When Rh6Ga5 [Immm] is calculated with r²SCAN, the energy above hull is 8 meV/atom, the cohesive energy is 4.91 eV/atom, the states at Fermi level is 0.29 per eV per atom, the unenhanced Sommerfeld coefficient is 7.6 mJ/(mol K²) and the density is 10.31 g/cm³. When Ga₂La₅As [No. 140] is calculated with r²SCAN, the energy above hull is 58 meV/atom, the cohesive energy is 4.30 eV/atom, the states at Fermi level is 0.86 per eV per atom, the unenhanced Sommerfeld coefficient is 16.32 mJ/(mol K²) and the density is 6.52 g/cm³. We ran r²SCAN on InCu₂Ge [No. 11] and found that its energy above hull is 66 meV/atom, its cohesive energy is 3.48 eV/atom, its states at Fermi level is 0.30 per eV per atom, its unenhanced Sommerfeld coefficient is 2.84 mJ/(mol K²) and its density is 7.90 g/cm³. We ran r²SCAN on Ti2Ni3Si4 [Cmce] and found that its energy above hull is 0.0 meV/atom, its cohesive energy is 5.37 eV/atom, its states at Fermi level is 0.42 per eV per atom, its unenhanced Sommerfeld coefficient is 8.82 mJ/(mol K²) and its density is 5.71 g/cm³. When InZn₄As₃ [No. 166] is calculated with r²SCAN, the energy above hull is 93 meV/atom, the cohesive energy is 2.25 eV/atom, the states at Fermi level is 0.11 per eV per atom, the unenhanced Sommerfeld coefficient is 2.08 mJ/(mol K²) and the density is 5.87 g/cm³. When BaGe₃ [No. 194] is calculated with r²SCAN, the energy above hull is 83 meV/atom, the cohesive energy is 3.81 eV/atom, the states at Fermi level is 0.34 per eV per atom, the unenhanced Sommerfeld coefficient is 3.20 mJ/(mol K²) and the density is 5.66 g/cm³. When BaGe3 (I4/mmm) is measured, the Sommerfeld coefficient is 6.32 mJ/(mol K²) (from the heat capacity, on a polycrystal). When V₂Ti₄Si₃C₃ [No. 15] is calculated with r²SCAN, the energy above hull is 45 meV/atom, the cohesive energy is 6.20 eV/atom, the states at Fermi level is 0.43 per eV per atom, the unenhanced Sommerfeld coefficient is 12.1 mJ/(mol K²) and the density is 4.68 g/cm³. When Ba2Au3ZnGa4 [P-4m2] is calculated with r²SCAN, the energy above hull is 32 meV/atom, the cohesive energy is 3.28 eV/atom, the states at Fermi level is 0.54 per eV per atom, the unenhanced Sommerfeld coefficient is 12.8 mJ/(mol K²), the density is 8.88 g/cm³ and the formation energy with spin-orbit coupling is -0.582 eV/atom. When Mg₄BaSi₃ [No. 123] is calculated with r²SCAN, the energy above hull is 0.0 meV/atom, the cohesive energy is 3.20 eV/atom, the states at Fermi level is 0.11 per eV per atom, the unenhanced Sommerfeld coefficient is 2.00 mJ/(mol K²) and the density is 2.90 g/cm³. We ran r²SCAN on ZnRh₄Ti₃ [No. 123] and found that its energy above hull is 33 meV/atom, its cohesive energy is 5.46 eV/atom, its states at Fermi level is 0.84 per eV per atom, its unenhanced Sommerfeld coefficient is 15.92 mJ/(mol K²) and its density is 8.99 g/cm³. We ran r²SCAN on ZrHfLaN₃ [No. 11] and found that its energy above hull is 79 meV/atom, its cohesive energy is 6.81 eV/atom, its states at Fermi level is 0.33 per eV per atom, its unenhanced Sommerfeld coefficient is 4.62 mJ/(mol K²), its density is 8.94 g/cm³ and its formation energy with spin-orbit coupling is -1.757 eV/atom. We ran r²SCAN on AuPt₃Mg₄ [No. 123] and found that its energy above hull is 7 meV/atom, its cohesive energy is 4.24 eV/atom, its states at Fermi level is 0.22 per eV per atom, its unenhanced Sommerfeld coefficient is 4.24 mJ/(mol K²), its density is 11.45 g/cm³ and its formation energy with spin-orbit coupling is -0.802 eV/atom. When Zr5FePb3 [P63/mcm] is calculated with r²SCAN, the energy above hull is 9 meV/atom, the cohesive energy is 4.96 eV/atom, the states at Fermi level is 0.62 per eV per atom, the unenhanced Sommerfeld coefficient is 13.23 mJ/(mol K²), the density is 9.52 g/cm³ and the formation energy with spin-orbit coupling is -0.351 eV/atom. When AlPd₅Ti₆ [No. 71] is calculated with r²SCAN, the energy above hull is 42 meV/atom, the cohesive energy is 4.88 eV/atom, the states at Fermi level is 0.78 per eV per atom, the unenhanced Sommerfeld coefficient is 22.1 mJ/(mol K²) and the density is 7.54 g/cm³. We ran r²SCAN on ZnCo₂ZrHf [No. 44] and found that its energy above hull is 72 meV/atom, its cohesive energy is 4.88 eV/atom, its states at Fermi level is 0.53 per eV per atom, its unenhanced Sommerfeld coefficient is 6.25 mJ/(mol K²), its density is 9.62 g/cm³ and its formation energy with spin-orbit coupling is -0.283 eV/atom. We ran r²SCAN on RhNb₃ [No. 225] and found that its energy above hull is 81 meV/atom, its cohesive energy is 6.42 eV/atom, its states at Fermi level is 0.59 per eV per atom, its unenhanced Sommerfeld coefficient is 5.60 mJ/(mol K²) and its density is 9.48 g/cm³. We ran r²SCAN on Ga₃NiCaGe [No. 107] and found that its energy above hull is 75 meV/atom, its cohesive energy is 3.61 eV/atom, its states at Fermi level is 0.30 per eV per atom, its unenhanced Sommerfeld coefficient is 4.26 mJ/(mol K²) and its density is 6.01 g/cm³. When CuRu₂Y₆ [No. 71] is calculated with r²SCAN, the energy above hull is 72 meV/atom, the cohesive energy is 4.81 eV/atom, the states at Fermi level is 0.82 per eV per atom, the unenhanced Sommerfeld coefficient is 17.46 mJ/(mol K²) and the density is 5.90 g/cm³. We ran r²SCAN on Cu2PtO4 [C2/m] and found that its energy above hull is 105 meV/atom, its cohesive energy is 4.15 eV/atom, its states at Fermi level is 0.21 per eV per atom, its unenhanced Sommerfeld coefficient is 3.43 mJ/(mol K²), its density is 8.26 g/cm³ and its formation energy with spin-orbit coupling is -0.616 eV/atom. When AuAg₆Pd [No. 187] is calculated with r²SCAN, the energy above hull is 14 meV/atom, the cohesive energy is 3.15 eV/atom, the states at Fermi level is 0.24 per eV per atom, the unenhanced Sommerfeld coefficient is 4.40 mJ/(mol K²), the density is 11.62 g/cm³ and the formation energy with spin-orbit coupling is -0.056 eV/atom. We ran r²SCAN on Fe2PdPt9 [P4/mmm] and found that its energy above hull is 0.0 meV/atom, its cohesive energy is 5.61 eV/atom, its states at Fermi level is 0.73 per eV per atom, its unenhanced Sommerfeld coefficient is 20.8 mJ/(mol K²), its density is 18.42 g/cm³ and its formation energy with spin-orbit coupling is -0.212 eV/atom. When InCoY₄ [No. 216] is calculated with r²SCAN, the energy above hull is 40 meV/atom, the cohesive energy is 4.21 eV/atom, the states at Fermi level is 0.49 per eV per atom, the unenhanced Sommerfeld coefficient is 6.90 mJ/(mol K²) and the density is 5.62 g/cm³. We ran r²SCAN on HfZr2In [P4/mmm] and found that its energy above hull is 50 meV/atom, its cohesive energy is 5.25 eV/atom, its states at Fermi level is 0.91 per eV per atom, its unenhanced Sommerfeld coefficient is 8.56 mJ/(mol K²), its density is 8.70 g/cm³ and its formation energy with spin-orbit coupling is -0.217 eV/atom. When CuAgTl₂F₈ [No. 2] is calculated with r²SCAN+U, the energy above hull is 74 meV/atom, the states at Fermi level is 0.11 per eV per atom, the unenhanced Sommerfeld coefficient is 3.0 mJ/(mol K²), the density is 7.09 g/cm³ and the formation energy with spin-orbit coupling is -1.762 eV/atom.